Calculated properties

When the V_Te^{×} defect in trigonal Bi1 Ga1 O6 Te1 in P312, #149 (Te-rich growth conditions) is calculated with DFT-r2SCAN, the net magnetic moment change Δμ is 0.0 μB.
We ran DFT-r2SCAN on monoclinic C3 Cr2 Sc2 in C2/m, #12 and found that its unscreened free-carrier plasma energy ħω_p is 2.06 eV, its smallest principal Drude plasma energy ħω_p is 1.48 eV, its lowest plasmon excitation energy is 12.06 eV, its solar absorptance αs (opaque) is 49 %, its light transmittance τv of a 10 nm layer is 24 % and its spectral width of the hyperbolic regime is 0.00 eV.
We ran DFT-r2SCAN on orthorhombic In1 Mg1 S4 Y1 in Imma, #74 and found that its elastic constant C44 is 35.1 GPa, its elastic constant C55 is 35.9 GPa and its elastic constant C66 is 17.8 GPa.
When monoclinic Ag1 Ga1 S3 Zn1 in Cm, #8 is calculated with r2SCAN+rVV10, the largest principal value of the r2SCAN BTE lattice thermal conductivity tensor at 300 K is 3.63 W/mK.
We ran r2SCAN+rVV10 on tetragonal ordered Cd0.5Zn0.5Se (1 1 0) in I-42d, #122 (top layer Se, then CdZn) and found that its specific surface energy is 0.5 J m⁻².
When amorphous Sb47Ge23Te30 is calculated with r2SCAN+rVV10 (remark: a learned potential made the glass), the ρ is 5.83 g/cm3.
We ran r2SCAN+rVV10 on a film of Rb2Se(111) on Si(110), lattice match 3 and found that its work per unit area to separate the interface into two free surfaces is 0.276 J m⁻², its shortest interatomic distance across the interface is 3.46 angstrom and its interface dipole Δ is -2.17 eV.
We ran DFT-PBEsol on HfCoSi in Pnma (+1.2% biaxial strain in the (001) plane) and found that its volume is 14 Å³/atom.
We ran DFT-r2SCAN on orthorhombic La3 Sn7 in Cmmm, #65 and found that its plasma frequency along the a axis is 4.0 eV, its ωp (E ∥ b) is 2.8 eV and its plasma energy along the c axis is 3.5 eV.
When tetragonal Cu2 Pt1 in I41/amd, #141 is calculated with DFT-r2SCAN, the volume is 13 Å³/atom.
When monoclinic Ba3 Cl4 Li2 O7 V2 in C2/m, #12 is calculated with DFT-r2SCAN, the high-frequency dielectric constant ε∞ is 3.21, the vibrational part of the static dielectric constant is 9.01, the n is 1.79, the Δn is 0.036, the below-bandgap Fresnel reflectance is 0.080 and the electronic polarizability αe is 33.9 Å³ per formula unit.
When skutterudite ThOs4As12 is calculated with DFT-r2SCAN, the root-mean-square displacement of Th along one axis at 298 K is 0.115 angstrom, the root-mean-square displacement of Os along one axis at 298 K is 0.050 angstrom and the root-mean-square displacement of As along one axis at 298 K is 0.061 angstrom.
We ran DFT-r2SCAN on orthorhombic Ga3 Nb12 Si1 in Pmmm, #47 and found that its plasma frequency is 3.53 eV, its r.m.s. Fermi speed is 2.39 ×10⁵ m/s, its ρ·λ is 10.5 ×10⁻¹⁶ Ω m², its lowest plasma frequency ωp is 3.48 eV, its ωp,max is 3.62 eV and its resistivity–mean free path product along the best axis is 10.1 ×10⁻¹⁶ Ω m².
We ran DFT-r2SCAN on Zr6Ni16Ga7 in Fm-3m and found that its N(EF) is 0.75 per eV per atom.
When tetragonal Al8 Mn4 U1 in I4/mmm, #139 is calculated with DFT-HSE06, the average DOS within approximately ±0.4 eV of the Fermi level is 0.409 states/eV per atom, the electron spin polarization in an energy window around EF is -26.21 % and the largest local magnetic moment (spin contribution) is 3.102 μB.
We ran CHGNet 0.3.0 (machine-learned potential) on hexagonal C1 Sb1 Sc2 in P63/mmc, #194 (in the Ti2CSb lattice) (remark: without LO-TO splitting) and found that its ω_max(Γ) is 453 cm^-1.
We ran DFT-r2SCAN on Nb2CoAl3 in P4332 and found that its mass density is 6.12 g/cm3, its E_compound − E_competing phases is -37 meV atom⁻¹, its cohesive energy (E_coh) is 5.22 eV/atom and its D(EF) is 0.54 per eV per atom.
We ran MPB, on r2SCAN+rVV10 with the gap of HSE06 on hexagonal B2 Mo1 S4 in P63/mmc, #194 and found that its minimum pitch between two waveguides at 1310 nm is 955 nm.
When LaPd6Si3 in P63/m is calculated with DFT-r2SCAN, the mass density is 8.59 g/cm3, the E_compound − E_competing phases is 28 meV atom⁻¹, the cohesive energy (E_coh) is 5.04 eV/atom and the D(EF) is 0.50 per eV per atom.
When trigonal Ac1 As2 Li3 in P-3m1, #164 is calculated with SevenNet-l3i5 (machine-learned potential), the second-order elastic constant C44 is 22.97 GPa, the Poisson's ratio from the Hill-averaged bulk and shear moduli is 0.296, the longitudinal wave speed cL in a polycrystal is 3.650 km/s, the polycrystalline transverse sound velocity is 1.963 km/s and the Debye temperature from elastic constants is 237.9 K.
We ran DFT-HSE06 on monoclinic Mo1 O7 Se1 Zn2 (1 0 1) in P21, #4 (top layer O, then O, Se (out of MoOSe), MoO (out of MoOSe), 2 O, ZnO2 and Zn, from the bulk band edges) and found that its valence band maximum below the vacuum level is 9.5 eV.
When α-BaTi(PO4)2 is calculated with r2SCAN+U, the B0 is 70 GPa.
We ran HSE06 + SOC on the junction between In0.375Ga0.625As0.5Sb0.5 and AlSb on a (001) GaSb substrate and found that its conduction band step from In0.375Ga0.625As0.5Sb0.5 to AlSb is 0.983 eV, its valence band step from AlSb to In0.375Ga0.625As0.5Sb0.5 is 0.220 eV, its computed band gap of In0.375Ga0.625As0.5Sb0.5 is 0.253 eV and its computed band gap of AlSb is 1.46 eV.
When amorphous hafnium silicon magnesium titanium oxide (Si/(Hf+Si+Mg+Ti) = 0.28, Mg/(Hf+Si+Mg+Ti) = 0.18, Ti/(Hf+Si+Mg+Ti) = 0.09) is calculated with r2SCAN+rVV10 (remark: a learned potential made the glass), the ρ is 6.054 g/cm3, the tensile modulus is 116.185 GPa, the average number of nearest neighbors per cation is 5.277, the mean bond distance is 1.970 angstrom and the formation energy per atom is -3.359 eV/atom.
We ran r2SCAN+rVV10 on rhombohedral B1 Ta1 Te1 in R-3m, #166 and found that its volume is 17 Å³/atom.
We ran r2SCAN+rVV10 on rhombohedral Bi2 S3 in R-3c, #167 and found that its S quadrupolar coupling magnitude is 10.2 MHz and its frequency of the uppermost S NQR line is 5.10 MHz.
When tetragonal ordered BiOI0.25Cl0.75 in P4mm, #99 is calculated with DFT-r2SCAN, the r2SCAN Eg w/o SOC is 1.97 eV. Experiment gives BiOI0.25Cl0.75 (alloy, P4/nmm) a band gap of 2.24 eV (optical absorption edge).
We ran DFT-r2SCAN on TaGe2 in P4/nmm and found that its mean Bader charge on tantalum atoms is 1.13 e and its mean Bader charge on germanium atoms is -0.57 e.
We ran DFT-r2SCAN on tetragonal Au4 Sc5 Sn1 in P4/mmm, #123 and found that its L* is 72, its CIE 1976 a* coordinate is 5, its yellowness (b*) is 6 and its CIELAB chroma C* is 8.
When Cu5MnO4 in P21/c is calculated with r2SCAN+U, the computed minimum vertical gap between the valence and conduction bands is 0.77 eV.
When tetragonal Ag1 Ba1 P1 Ru1 in P4/nmm, #129 is calculated with DFT-r2SCAN, the orbital-resolved DOS at EF for Ba 5d (eV⁻¹ per Ba atom) is 0.59, the orbital-resolved DOS at EF for Ru 4d (eV⁻¹ per Ru atom) is 0.43, the orbital-resolved DOS at EF for Ag 4d (eV⁻¹ per Ag atom) is 0.025 and the orbital-resolved DOS at EF for P 3p (eV⁻¹ per P atom) is 0.18.
When RbCdCl3 in P63/mmc (-0.75% biaxial strain in the (10-10) plane) is calculated with PET-OMat-S (machine-learned potential), the lowest ω_opt(Γ) (< 0 if imaginary) is -28.01 cm^-1.